Crystal; Space group; Case; Theory; Remark; Result; observed
CaAuGe2; Cmcm; -; r2SCAN; -; V/N 21.4 Å³ per atom; -
TaNiCoCu3; R3m; -; r2SCAN; -; formation enthalpy 0.09 eV/atom; -
Sc3RuIn3Ge2; P-62m; -; r2SCAN; -; "Sc 3d partial density of states at the Fermi level per eV per Sc atom 0.58; Ru 4d partial density of states at the Fermi level per eV per Ru atom 0.25; In 5s partial density of states at the Fermi level per eV per In atom 0.016; In 5p partial density of states at the Fermi level per eV per In atom 0.13; Ge 4s partial density of states at the Fermi level per eV per Ge atom 0.005; Ge 4p partial density of states at the Fermi level per eV per Ge atom 0.064"; -
orthorhombic Si2N2O; -; migration of the magnesium interstitial, +2 charge state; r2SCAN; -; barrier to migration in the [0 0 1] direction 0.62 eV; -
CaLa5Sn3; P6_3/mcm; -; r2SCAN; -; "modulus of rigidity (G) 25.0 GPa; Young's modulus E 63.4 GPa; Poisson's ratio ν 0.27; density 6.24 g/cm^3; bulk modulus −V(∂P/∂V) 45.7 GPa; Ranganathan–Ostoja-Starzewski anisotropy index 0.37"; -
ZrTiAs2; P63mc; -; PBEsol; -; "mean density of states in a window of roughly ±0.2 eV centred on E_F 0.370 states/eV per atom; Voigt–Reuss–Hill shear modulus 73.82 GPa; Hill Young's modulus E_H 186.1 GPa; elastic constant C11 190.6 GPa; elastic constant C12 87.36 GPa; elastic constant C13 99.39 GPa"; -
MnPd5As; P4/mmm; -; r2SCAN; -; bulk modulus 160 GPa; -
C9H17NO6; P2_1; -; r2SCAN; -; electronic band gap at the r2SCAN level without SOC 5.19 eV; -
BiMnO(PO4); P21/c; -; r²SCAN+U; -; "square root of the per-axis mean-square displacement (MSD) of Bi at 298 K 0.082 Å; square root of the per-axis mean-square displacement (MSD) of Mn at 298 K 0.087 Å; square root of the per-axis mean-square displacement (MSD) of P at 298 K 0.075 Å; square root of the per-axis mean-square displacement (MSD) of O at 298 K 0.102 Å"; -
MgHfPtZn; F-43m; -; BEEF-vdW; -; frequency of the lowest Γ-point optical mode (negative values denote imaginary frequencies) 93.42 1/cm; -
B2S2O9; C2; -; r²SCAN+rVV10 and r²SCAN; -; "largest longitudinal piezoelectric stress constant 0.19 C m⁻²; maximum longitudinal piezoelectric coefficient d_33* 2.1 pC/N; largest piezoelectric shear constant d 3.1 pC/N; magnitude of the hydrostatic piezoelectric coefficient d_h 3.1 pC/N; largest longitudinal piezoelectric voltage constant 54.3 mV m/N; (k_t²)_max 0.7 %"; -
BiAsSe3; P2_1/m; -; r²SCAN+rVV10; -; "electron effective mass at 10° from the c axis 0.17 m₀; electron effective mass along b 0.70 m₀; effective mass of electrons at an angle of 10° to the normal of the (100) plane 0.93 m₀"; -
Sn2O(CN2); Pccn; oxygen self-interstitial; r²SCAN with HSE06 band edges; further charges may be stable; "transition level ε(2-/0) measured from the VBM 0.74 eV; transition level ε(2-/0) measured down from the CBM 1.26 eV"; -
melt-quenched amorphous Ge–Sb–Se (36 at.% Ge, 26 at.% Sb and 38 at.% Se); -; -; r²SCAN+rVV10; "a learned potential made the glass; this method failed its lab check; its conductivities tend to be low"; 600 K thermal conductivity by the Allen-Feldman (AF) method 0.174 W/m·K; -
RbNaMg2As2; P4mm; -; BLYP; -; V/N 29.1 Å³ per atom; -
rock-salt MgO; -; -; r²SCAN+D3; -; computed bandgap energy 5.84 eV; band gap 8.0 eV (rock-salt, approximate value)
Cu(100)/1L antimonene; -; -; r²SCAN+rVV10; -; "W_ad (unrelaxed) 1.274 J/m²; vertical separation d_z at the interface 2.321 Å; work function Φ of the contact 4.675 eV; vacuum level with the sheet relative to that without it -0.403 eV"; -
Hf4ZrTiN4; P2/m; -; SevenNet-0 (machine-learned potential); -; "Voigt–Reuss–Hill shear modulus 43.86 GPa; Hill Young's modulus E_H 122.5 GPa; max. Γ phonon freq. (computed cell) 553.9 1/cm; alloy formation enthalpy from the R-3m parent compounds Hf2ZrN2 and Hf2TiN2 13.98 meV/atom; ν (Hill average) 0.396; polycrystalline P-wave velocity 4.800 km s⁻¹"; -
MgIn5; C2/m; -; r2SCAN; -; ρλ along the worst axis 10.2 ×10⁻¹⁶ Ω m²; -
RaMgPH; P3m1; -; r²SCAN + spin-orbit coupling; -; "magnitude of the valence-band spin splitting 1 meV; valence-band spin-splitting strength α_v 0.05 eV Å; spin splitting Δ_CB 41 meV"; -
Fr2AmF8; I4/mmm; -; r2SCAN; -; "electric field gradient (EFG) V_zz at francium nuclei 9.21 ×10²¹ V/m²; η of the EFG at Fr 0.00; electric field gradient (EFG) V_zz at fluorine nuclei 13.6 ×10²¹ V/m²; η of the EFG at F 0.06"; -
Rb2MnSiS4; Fddd; -; r²SCAN+rVV10; -; mean Mn spin moment together with the spin it induces in its surroundings 5 Bohr magnetons; -
ScZr2Ni4Ge4; Immm; -; r2SCAN; metallic, and in good metals electrons carry most of the heat; "B/G 1.71; longitudinal speed of sound 6.05 km s⁻¹; transverse speed of sound 3.47 km s⁻¹; v_m 3.85 km s⁻¹; θ_Debye 465 K; κ_L,min 1.2 W/m·K"; -
Ga3AlP2As2; Fmm2; neutral vacancy on the arsenic sublattice, 32-atom cell; DD-r²SCANH; doubtful: the run may have ended in a false, metastable or unconverged electronic or spin state; "computed largest spacing between adjacent energy levels near the Fermi level 0.709 eV; computed E_LUMO − E_HOMO 0.000 eV; net spin magnetisation per cell 0.250 Bohr magnetons; largest single-site spin moment (m_max) 0.043 Bohr magnetons"; -
Cu2CdGeS2Se2; C2; -; HISS+SOC; -; V/N 21.4 Å³ per atom; -
Ca2Zr5N8; C2/m; -; r2SCAN; -; formation enthalpy -1.75 eV/atom; -
BaMgO2; P4/nmm; -; PBEsol+D3(BJ); -; formation enthalpy -2.89 eV/atom; -
Sc6Se5; C2/m; -; PBEsol; -; bulk modulus 78 GPa; -
Sr2Pt6SiSb; C2/m; -; r2SCAN; -; stiffness matrix element C46 -12.8 GPa; -
sphalerite ZnSe; -; substitutional ruthenium on the zinc site, in the growth that favours it most; r²SCAN with HSE06 band edges; -; midgap formation energy 2.48 eV; -
anatase TiO2; I41/amd; Nb on Ti's site next to a vacancy of Ti; HSE06; the host may rearrange around Nb_Ti–v_Ti(0); "metastable transition level ε(-/0) measured from the VBM 1.96 eV; metastable transition level ε(-/0) measured down from the CBM 1.68 eV"; -
Mg3La; Fm-3m; -; r2SCAN; -; V/N 26.4 Å³ per atom; volume 26.16 Å³/atom (diffraction)